When BaTiO3 (R3m, hexagonal axes, 15 atoms per cell, diffraction) is measured, the conventional cell volume is 192.6 Å³, or 12.84 Å³ per atom.

When V4GaS8 (F-43m, 52 atoms per cell, 295 K, synchrotron powder X-ray diffraction) is measured, the conventional cell volume is 902.8 Å³, or 17.36 Å³ per atom.

When CeNi2 (cF24, Fd-3m, Z = 8) is measured, the conventional cell volume is 373.2 Å³, or 15.55 Å³ per atom.

Researchers measured NaS (P-62m, 12 atoms per cell, X-ray rotation and powder photographs) and found that its conventional cell volume is 271.9 Å³, or 22.66 Å³ per atom.